Simulation summary

We ran r²SCAN on TiRh2 in Pnma and found that its volume per atom is 14.2 A^3/atom.
We ran PBEsol on NiPdPt₂Sc₄ in R3̄m and found that its volume per atom is 16.8 A^3/atom.
We ran r2SCAN+rVV10 on Zn₃Pt₂Mg in P6/mmm and found that its volume per atom is 16.0 A^3/atom.
When Mn2Ga3 in P-3m1 is calculated with r²SCAN, the volume per atom is 16.0 A^3/atom.
When Li in Im-3m (-2.4% uniaxial strain along [001]) is calculated with OFR2, the volume per atom is 19.6 A^3/atom. When unstrained Li (Im-3m) is measured, the volume is 21.63 Å³/atom (293 K, diffraction).
When VMn₂Sr₃O₉ in P2/c is calculated with r2SCAN+U, the volume per atom is 11.4 A^3/atom.
We ran PBEsol on CrB-type NbB (uniaxial strain ∥ [100]: -2%) and found that its volume per atom is 11.1 A^3/atom. Experiment gives unstrained NbB (Cmcm) a volume of 11.39 Å³/atom (diffraction).
We ran r²SCAN on RbNaCd3O4 in Cm and found that its volume per atom is 17.0 A^3/atom.
When ScInGe₂O₇ in C2 (ordering with C2 symmetry, 100% of pairs unlike) is calculated with MACE-MPA-0 (machine-learned potential), the volume per atom is 13.2 A^3/atom.
When Zn₄SeS₂Te in Cm (uniaxial strain ∥ [100]: +2.4%) is calculated with PET-OMat-S (machine-learned potential), the volume per atom is 23.5 A^3/atom.
We ran TM on AlHf₄B₂Te in P6̄m2 and found that its volume per atom is 17.8 A^3/atom.
When Au₄BeCd₂MgCs₄Te₈ in C222 is calculated with r2SCANh, the volume per atom is 36.4 A^3/atom.
When GaZn₂Ru₄Ge in P4/mmm is calculated with SevenNet-l3i5 (machine-learned potential), the volume per atom is 13.9 A^3/atom.
We ran r2SCAN+D4 on Al₂In₂PAs₃ in P4̄m2 and found that its volume per atom is 24.6 A^3/atom.
When CaZn2GaAl in C2 is calculated with HSE06, the volume per atom is 19.5 A^3/atom.
We ran r²SCAN on PdUGe in Pnma and found that its volume per atom is 20.1 A^3/atom.
We ran r2SCAN+rVV10 on GeB₂F₈ in C2 and found that its volume per atom is 11.6 A^3/atom.
When LuKCs₂Sb₂ in Ibam is calculated with r2SCAN+rVV10, the volume per atom is 43.5 A^3/atom.
We ran vdW-DF2 on ZnCd₃Te₄ in P4̄3m and found that its volume per atom is 37.6 A^3/atom.
We ran SevenNet-0 (machine-learned potential) on ZnCdBe₂Te₄ in P3m1 and found that its volume per atom is 27.5 A^3/atom.
We ran r²SCAN on InRh₂Mg₈ in C2/m and found that its volume per atom is 20.7 A^3/atom.
We ran PBEsol on 3R delafossite CuYO₂ (under biaxial strain of -2.4% in the (101̄0) plane) and found that its volume per atom is 14.6 A^3/atom.
When Au₄Si in I4̄2m is calculated with PBEsol, the volume per atom is 17.5 A^3/atom.
We ran r2SCAN+U on RuNi₂Li₃O₆ in C2/m and found that its volume per atom is 9.0 A^3/atom.
When Cu2HgSnTe4 in I-42m is calculated with r²SCAN, the volume per atom is 30.3 A^3/atom.
We ran optB86b-vdW on Ga₂AuTe₄ in R3̄m and found that its volume per atom is 28.8 A^3/atom.
We ran optPBE-vdW on Zr2AuNiCu2In2 in P-4m2 and found that its volume per atom is 17.4 A^3/atom.
When ZrBaO₃ in I4/mcm is calculated with PBEsol, the volume per atom is 14.6 A^3/atom. When ZrBaO3 (Pm-3m) is measured, the volume is 14.73 Å³/atom (diffraction).
We ran mBEEF on Pd₅Pt in Cmmm and found that its volume per atom is 14.7 A^3/atom.
When La₂TmO₄I in P4/mmm is calculated with SevenNet-l3i5 (machine-learned potential), the volume per atom is 19.9 A^3/atom.
We ran r²SCAN on Sn₂Cu₅Ti in P4/mmm and found that its volume per atom is 14.6 A^3/atom.
When RhYH₆ in R3̄m is calculated with r²SCAN, the volume per atom is 8.2 A^3/atom.